## TaN(10-10) [P-6m2] deposited on cubic Dy2O3(110)
r²SCAN+rVV10 with HSE06 band edges results
remark: this method failed a lab check: a barrier's change between two metals on one substrate; 4f levels left out
electron barrier: 2.11 eV
hole barrier: 3.38 eV

## AlSiS in R-3m, rhombohedral
r²SCAN+rVV10 results
calculated least direct gap slope with log volume: -2.15 eV
hydrostatic bulk modulus: 36.6 GPa

## Y10ZnIn in I4/mmm, tetragonal
PBEsol results
volume: 28.7 Å³/atom

## theta-Fe4Al13
HSEsol results
magnetic moment: 0.08 μB/atom

## NbNO in I41md
r2SCAN results
volume: 13.2 Å³/atom
measured: NbNO (P21/c): volume 10.65 Å³/atom (diffraction)

## ZrCuSn in Pnma, orthorhombic
r2SCAN results
states at the Fermi level per eV per atom of its element (Zr 4d): 0.86
states at the Fermi level per eV per atom of its element (Cu 3d): 0.082
states at the Fermi level per eV per atom of its element (Sn 5s): 0.006
states at the Fermi level per eV per atom of its element (Sn 5p): 0.10

## KTi2NbO6 in C2/m
r2SCAN results
density: 4.162 g/cm³
mean distance to the nearest neighbour: 1.969 Å
lattice constant a: 14.59 Å
lattice constant b: 5.438 Å
lattice constant c: 7.578 Å
β of the conventional cell: 120.8 °

## δ-Er2S3 in P21/m
r2SCAN results
nearest neighbours (Er–S): 2.60 Å

## BaMgCdGa2 in F222, orthorhombic
PBEsol results
volume: 24.5 Å³/atom

## W3MoTe6Se2 in P3m1, trigonal
r²SCAN+rVV10 shifted to the HSE06 gap results
calculated onset above band gap: 0.79 eV
onset of direct absorption at 10 per μm: 1.70 eV
direct absorption at 589 nm: 29 per μm
efficiency of an ideal solar cell 0.5 μm thick by direct absorption: 10.0 %

## gallium(III) chloride in P-1, triclinic
HSE06+D3 results
lowest optical phonon at the zone centre (negative if imaginary): 31.36 cm⁻¹

## Sr3CaI8 in R-3m
r²SCAN+rVV10 results
volume: 44.2 Å³/atom

## LaCu2Ga2 in I4/mmm, tetragonal
r2SCAN results
elastic constant (C11): 153 GPa
elastic constant (C12): 35.2 GPa
elastic constant (C13): 79.8 GPa
elastic constant (C33): 120 GPa
elastic constant (C44): 58.1 GPa
elastic constant (C66): 21.3 GPa

## C15H13KN2OS2 in P-1, triclinic
r²SCAN+rVV10 shifted to the HSE06 gap results
onset of direct absorption at 1 per μm: 3.76 eV
calculated onset above band gap: 0.75 eV
onset of direct absorption at 10 per μm: 3.82 eV
direct absorption at 589 nm: 0.00 per μm
efficiency of an ideal solar cell 0.5 μm thick by direct absorption: 1.7 %

## Sr2MgRh4Ga3 in P-4m2, tetragonal
r2SCAN results
states at the Fermi level: 0.34 per eV per atom

## KNaTeO3·3H2O in P31c, at 300 K
r2SCAN results
cubic forces at classical thermal displacements percent of harmonic: 21

## SrCaLa2Rh in P4/mmm, tetragonal
PBEsol results
remark: without LO-TO splitting
highest zone-center phonon: 192 cm-1

## NbWS3Se in P3m1
r²SCAN+rVV10 results
density of states within about 0.2 eV of the Fermi level: 0.446 states/eV per atom

## Lu3PdNi2 in P4/mmm, tetragonal
LDA results
calculated band gap: 0.00 eV

## Ca3Ge2N2 in P2_1/m, monoclinic
r2SCAN results
permittivity at 633 nm (ε1): 8.5
permittivity at 633 nm (ε2): 2.5

## La4O4Se3(0 1 0) surface in Amm2, orthorhombic, top layer Se (out of La4O4Se3), then La4O4Se (out of La4O4Se3) and La4O4Se3 and, on the other side, top layer 2 Se (out of La4O4Se3), then La4O4Se2 (out of La4O4Se3) and La4O4Se3
r2SCAN results
mean surface energy: 0.98 J/m²
filled surface states above valence top: 0.30 eV
mean tensile surface stress averaged over directions: 0.7 N/m

## Ti2Ir3In2 in R-3m, rhombohedral
r2SCAN results
remark: metallic, and in good metals electrons carry most of the heat
electronic thermal conductivity by Wiedemann Franz at 300 K: 38 W/(m K)
bulk over shear modulus: 2.41
longitudinal sound speed: 4.65 km/s
transverse sound speed: 2.41 km/s
mean sound speed: 2.69 km/s
Debye temperature: 310 K
minimum lattice thermal conductivity: 0.79 W/(m K)

## RbVP2S7 in C2, monoclinic, evaluated at temperature T = 300 K
r²SCAN+rVV10 results
median free path (heat carriers): 3.8 nm
median speed (heat carriers): 1.5 km/s
median lifetime (heat carriers): 2.5 ps

## RbAgMgSe2 in Cmme
r²SCAN + SOC results
valence spin splitting: 0.00 meV
valence spin splitting coefficient α: 0.00 eV Å
conduction spin splitting: 0.00 meV
conduction spin splitting coefficient α: 0.00 eV Å